Calculated properties

| crystal | symmetry | system | functional | remark | result | measured |
|---|---|---|---|---|---|---|
| stannite Cu2ZnGeTe4 | - | - | r2SCAN+rVV10 | - | CIE 1976 lightness 64; CIELAB a* -4; CIELAB yellow-blue coordinate b* -4; CIELAB chroma C* 5 | - |
| orthorhombic CuSiO3 | Pmma | transition: Néel | HSE06 fit to orders, Monte Carlo | from a model that lacks a coupling along its rows | Néel temperature from HSE06 energy mapping 12 K | Néel temperature 7.9 K (by specific heat and susceptibility, on a powder) |
| triclinic Na5P3O10·6H2O | P-1 | - | r2SCAN with spin–orbit coupling | - | spin splitting of the valence band 0.00 meV; valence-band spin-splitting coefficient α 0.00 eV Å; magnitude of the conduction-band spin splitting 0.00 meV; spin-splitting strength α in the conduction band 0.00 eV Å | - |
| BaPd2Ge | Pmmn | - | DFT-r2SCAN | - | electric field gradient (EFG) V_zz at barium nuclei -14.8 ×10²¹ V/m²; asymmetry parameter of the electric field gradient at Ba 0.06; magnitude of the Ba quadrupole coupling constant 84.6 MHz; highest-frequency Ba NQR line 42.3 MHz; electric field gradient (EFG) V_zz at palladium nuclei 12.8 ×10²¹ V/m²; asymmetry parameter of the electric field gradient at Pd 0.09 | - |
| CHA-type SiO2 | - | - | DFT-r2SCAN | - | hole eff. mass (c direction) 38 mₑ | - |
| Na4OI2 | I4/mmm | (100) surface, 6.9 Å film | r2SCAN+D4 | - | surface electron affinity (EA) 2.03 eV | - |
| orthorhombic Mg2GaPN4 | Pmn2_1 | - | DFT-r2SCAN | - | elastic constant C44 103 GPa; elastic constant C55 82.3 GPa; elastic constant C66 55.0 GPa | - |
| Ca2Ge3F15 | P1 | - | r2SCAN+rVV10 | - | mean atomic volume 13.2 A^3/atom | - |
| ZrCu glass (atomic ratio Zr:Cu = 64:36) | - | - | DFT-r2SCAN | a learned potential made the glass; this method failed its lab check | total thermal conductivity κ_tot at 600 K 9.83 W/m-K | - |
| AgRu(PO4)2 | C2/m | - | DFT-r2SCAN | - | average Ag Bader charge 0.99 e; average Ru Bader charge 2.16 e; average P Bader charge 3.87 e; average O Bader charge -1.36 e | - |
| rhombohedral Fe3Co3Si2 | R3m | - | DFT-r2SCAN | - | compression modulus 241 GPa | - |
| tetragonal Fr2MnI2Cl4 | I4/mmm | biaxial ε_∥ = -0.5%, (001) plane | HSEsol | - | maximum local spin moment 3.662 μB; total energy per atom referenced to zero strain -37.37 meV atom⁻¹; ⟨σ_∥⟩ (tension positive) -0.194 GPa | - |
| rhombohedral K2TlGdI6 | R3 | - | r2SCAN+rVV10 | - | lowest Γ-point optical vibrational wavenumber 28 1/cm | - |
| CrFe4Rh5 | P4/mmm | - | DFT-r2SCAN | - | unscreened free-electron (Drude) plasma energy 3.78 eV; minimum unscreened plasma energy over polarizations 3.19 eV; total solar absorptance of an opaque surface 40 %; daylight transmittance of a 10 nm film 13 %; hyperbolic bandwidth 0.00 eV; interband ε_2 averaged over 800–2500 nm 37 | - |
| P4/nmm ZrS (001)/Fm-3m LiCl (100) interface | - | - | r2SCAN+rVV10 | - | shortest interatomic distance across the interface 2.51 Å; dipole-induced potential shift at the interface 0.744 eV | - |
| tetragonal Ti8FeZn3 | P4/mmm | - | DFT-r2SCAN | - | calculated electronic band gap 0.00 eV | - |
| Hf2Rh5PtB | P4/mmm | - | DFT-r2SCAN | - | shear elastic modulus 111 GPa; Young modulus 290 GPa | - |
| monoclinic Pb2GeSe4 | P2_1/m | using the Ba2GeSe4 cell parameters | DFT-PBEsol | - | m_h* (harmonic average over directions) 0.451 mₑ | - |
| trigonal Li14P2N6O3 | P-3 | O_i[0], supercell size: 25 atoms, reference: pure elements | r2SCAN+rVV10 | doubtful: it includes the strain energy of another functional's geometry | formation energy E_f -0.99 eV | - |
| orthorhombic KSrBi | Pnma | - | r2SCAN+rVV10 | - | shear elastic modulus 10.2 GPa; Young modulus 26.0 GPa; ν 0.28; ρ 4.53 g/cm3; hydrostatic bulk modulus 18.3 GPa; universal anisotropy index A^U 0.66 | - |
| tetragonal Al4Sn2TeS | I-4 | - | DFT-r2SCAN | doubtful | m_h* (harmonic average over directions) 0.513 mₑ | - |
| hexagonal U3CrSb5 | P6_3/mcm | - | DFT-r2SCAN | - | electronic density of states at the Fermi level N(E_F) 0.70 per eV per atom | - |
| spinel Co3S4 | - | - | DFT-r2SCAN | - | formation energy -0.54 eV atom⁻¹ | formation enthalpy -359.2 kJ/mol (298 K) |
| ferroelectric orthorhombic HfO2 | - | Ti_Hf-Sr_Hf associate | DFT-r2SCAN | the host may rearrange around Sr_Hf–Ti_Hf(+1); the host may rearrange around Sr_Hf(+1) | E_b (Sr_Hf[1+] + Ti_Hf[0] -> (Sr_Hf-Ti_Hf)[1+], energy cost of separating the pair) 0.62 eV | - |
| tetragonal Nb5Si3(111) surface | I4/mcm | - | DFT-r2SCAN | - | E_vac − E_F 4.10 eV | - |
| tetragonal Pt2Si | - | biaxial ε_∥ = +1.2%, (100) plane | DFT-PBEsol | - | density of states N(E) averaged over approximately E_F ± 0.2 eV 0.246 states/eV per atom; Fermi-surface average of v_F 10.83 10⁵ m/s; total energy per atom referenced to zero strain 3.079 meV atom⁻¹; ⟨σ_∥⟩ (tension positive) 2.656 GPa | - |
| orthorhombic SrLuAgSe3 | Cmcm | - | SevenNet-0 (machine-learned potential) | - | formation energy -1.49 eV atom⁻¹ | - |
| AuGeS | Pmn21 | - | DFT-r2SCAN | - | compression modulus 88 GPa | - |
| monoclinic HgH2S | C2/m | - | r2SCAN+rVV10 | - | hole density-of-states effective mass 1.7 mₑ; effective valence band density of states (300 K) 5.5e+19 cm^-3; E(VB) − E(VB−1) 1.20 eV | - |
| β-Ca3Al2N4 | - | Mg_Al | DFT-HSE06 | further charges may be stable | (0/1-) thermodynamic transition level above the valence band edge 0.55 eV; (0/1-) thermodynamic transition level below the conduction band edge 3.20 eV | - |
| orthorhombic Cu2CdSnTe2S2 | Fmm2 | N_S, at the chemical potential limit most favorable to the defect | r2SCAN+rVV10 with HSE06 band edges | - | charge-state 0 formation energy (E_F at the VB maximum) 2.98 eV; charge-state -1 formation energy (E_F at the VB maximum) 3.01 eV | - |
| orthorhombic BaUO4(102) surface | Pbcm | O-terminated, with O and 2 O beneath, from the bulk band edges | DFT-r2SCAN | - | surface electron affinity (EA) 3.85 eV | - |